Computed values

Calculations on trigonal Ba3MnHf2O9 in P-3m1 with r2SCAN+U yield a shear modulus μ of 112 GPa, a modulus of elasticity of 276 GPa, a Poisson's ratio ν of 0.23, a crystallographic density Dx of 7.90 g/cm^3, a bulk modulus (K) of 170 GPa and an elastic anisotropy index Aᵁ of 0.00.

With r²SCAN, we obtain for orthorhombic BaLaCuS3 in Pnma a theoretical band gap of 1.28 eV.

With HSE06, we obtain for Rb4Au2ICl in P2/m a theoretical band gap of 3.28 eV.

With r²SCAN, we obtain for tetragonal VPd2Cu in I4/mmm a crystallographic density Dx of 9.87 g/cm^3, a decomposition energy (negative if stable) of -2 meV per atom, an E_coh of 4.43 eV per atom and a Fermi-level density of states of 0.51 per eV per atom.

With r²SCAN, we obtain for Cu3Au8 in C2/m a formation enthalpy of -0.02 eV per atom.

With r²SCAN, we obtain for Li3IrF7 in Cm a net magnetization of 0.086 T.

Calculations on Bi2P4O13 in C2/c with r2SCAN shifted to the HSE06 gap yield a long-wavelength refractive index of 1.74, a high-frequency dielectric constant ε∞ of 3.04, a n(589 nm) of 1.77, an optical birefringence (λ → ∞) of 0.043, a birefringence (λ = 589 nm) of 0.046 and a νd of 47.

Calculations on orthorhombic Ga4Te3 in Pnnm with r2SCAN+rVV10 yield a bulk modulus B0 of 35 GPa.

Calculations on tetragonal tungsten silicide in I4/mmm (temp. 600 K) with r²SCAN yield a phonon frequency at which cumulative κ_lat reaches 50% of the total of 121 cm⁻¹ and a phonon frequency at which cumulative κ_lat reaches 90% of the total of 334 cm⁻¹.

With r²SCAN, we obtain for N at the O position neighboring N at the O position (N(O)–N(O)) in tetragonal hafnium(IV) silicate in I41/amd (remark: the host may rearrange around N_O–N_O(+3)) a binding energy Eb ((N(O)-N(O))³⁺ from N(O)⁺ + N(O)²⁺, isolated defects minus complex) of 3.52 eV.

With r²SCAN, we obtain for tetragonal LaNi2Ga2 in I4/mmm a color coordinate L* of 73, a CIE a* of 5, a b* value of -2 and a C* value in CIELAB color space of 5.

With MS1, we obtain for tetragonal elemental tin in I4/mmm a volume per atom of 37.3 Å^3/atom. Experiment gives Sn (I41/amd) a volume of 27.06 Å³/atom (298 K, diffraction).

Calculations on tetragonal Sr2BaGa in P4mm with PBEsol yield a lowest zone-center optical phonon frequency (negative if imaginary) of 48.46 cm⁻¹.

Calculations on rhombohedral Sc8As3PS3 in R-3m with r²SCAN yield a C11 of 162 GPa, a C12 of 43.1 GPa, a C13 of 56.2 GPa, a C33 of 153 GPa, a C44 of 70.2 GPa and a C14 of -16.1 GPa.

Calculations on tetragonal ordered Cs0.5Rb0.5CaBi in P4mm with r2SCAN+rVV10 shifted to the HSE06 gap yield a long-wavelength refractive index of 2.61, a high-frequency dielectric constant ε∞ of 6.80, a n(589 nm) of 3.28, an optical birefringence (λ → ∞) of 0.018, a birefringence (λ = 589 nm) of 0.156 and an E_onset (direct absorption, α = 1/μm) of 1.75 eV.

Calculations on monoclinic Rb2BiNpTe4 in P2/m with r2SCAN+rVV10 yield a formation energy relative to the convex hull of 6 meV per atom, an E_coh of 3.47 eV per atom, a crystallographic density Dx of 6.06 g/cm^3 and a formation energy with SOC of -1.012 eV per atom.

With r2SCAN+DMFT at 600 K with a fixed double counting, paramagnetic, we obtain for h-TiAl2 an energy gap from paramagnetic DMFT of 0.0 eV, an effective mass enhancement from dynamical mean-field theory of 1.15, a Sommerfeld coefficient γ per formula unit from DMFT of 2.8 mJ/(mol K²), a maximum root-mean-square z component of the instantaneous local moment in DMFT of 1.63 μ_B and a largest long-lived local moment along one axis in paramagnetic DMFT of 0.05 μ_B.

With r2SCAN+rVV10 shifted to the HSE06 gap, we obtain for monoclinic Cs2TaI4Br2 in C2/m a refractive index n at 15° from [100] (λ = 589 nm) of 2.17, a refractive index nb at 589 nm of 2.19 and a principal refractive index at 589 nm (axis inclined 27° to c) of 2.20.

With r2SCAN with HSE06 band edges, we obtain for the H interstitial (H(i)) in orthorhombic Na4AgF5 in Immm a no-phonon line energy for hole trapping by the defect in charge state -1 of 2.11 eV.

With r2SCAN shifted to the HSE06 gap+SOC, we obtain for Ca2SeAt2 in R-3m a theoretical E_onset − Eg of 0.61 eV, an E_onset (direct absorption, α = 10/μm) of 3.43 eV, an absorption coefficient at 589 nm from direct transitions of 0.00 per μm and an ideal PCE at 0.5 μm absorber thickness (direct transitions only) of 3.1 %.

Calculations on cubic Ag2Sb in Fm-3m with HSEsol yield a theoretical band gap of 0.00 eV.

Calculations on orthorhombic YCoC2 in Cmcm with r²SCAN yield an electric field gradient Vzz at Y of 5.80 ×10²¹ V/m², a ηQ(Y) of 0.95, an electric field gradient Vzz at Co of 2.55 ×10²¹ V/m², a ηQ(Co) of 0.55, an absolute value of eQV_zz/h at the cobalt nucleus of 25.9 MHz and a highest ν_NQR(Co) of 5.37 MHz.

With r²SCAN, we obtain for triclinic manganese fluorotitanate in P-1 ((010)-plane biaxial strain: -2%) a highest spin moment of any atom of 4.373 μ_B, a ΔE vs. the undeformed cell of 1.941 meV per atom and an average in-plane normal stress (+ tensile, − compressive) of -1.229 GPa.

With LDA, we obtain for WRu2Co in P4/mmm a formation enthalpy of -0.06 eV per atom.

Calculations on monoclinic NiPuCl6 in C2/m with r2SCAN+U+rVV10 yield a conduction-band mass along the layers of 19 mₑ, a conduction-band density-of-states effective mass of 17 mₑ, an effective density of states in the conduction band at room temperature of 1.8e+21 per cm³, an energy offset of the next same-spin conduction band of 0.24 eV, a hole effective mass of 3.2 mₑ and a hole mass mh along the layers of 2.7 mₑ.

Calculations on PdGa in P213 with HSE06+SOC yield a thermopower of the undoped material at room temperature assuming DOS-proportional scattering of -8 uV/K, a thermopower of the undoped material at 600 K assuming DOS-proportional scattering of -12 uV/K and a thermopower of the undoped material at 900 K assuming DOS-proportional scattering of -15 uV/K.

With vdW-DF3-opt2, we obtain for tetragonal cerium tetraboride in P4/mbm a formation enthalpy of -0.63 eV per atom.

With r2SCAN+rVV10, we obtain for monoclinic IrWSe4 in Cm a C46 of -10.6 GPa.

With r²SCAN, we obtain for tetragonal NiPdZnGa in P4mm an ε2^inter(3 eV) of 8.5 and an ε2^inter(5 eV) of 9.4.

Calculations on rhombohedral hafnium(IV) selenide in R-3m with LDA (remark: doubtful: it includes the strain energy of another functional's geometry) yield a formation enthalpy of -1.30 eV per atom.

With HSE06, we obtain for Al on Be's site in BeCdSn2As4 in I-4 (remark: further charges may be stable) a (+/0) level relative to the valence band maximum of 0.83 eV and a (+/0) level's depth below the conduction band minimum of 0.00 eV.

Calculations on tetragonal Ba2PdIrO6 in I4/m with r²SCAN yield a VB1–VB2 splitting in the spin channel of the VBM of 0.02 eV.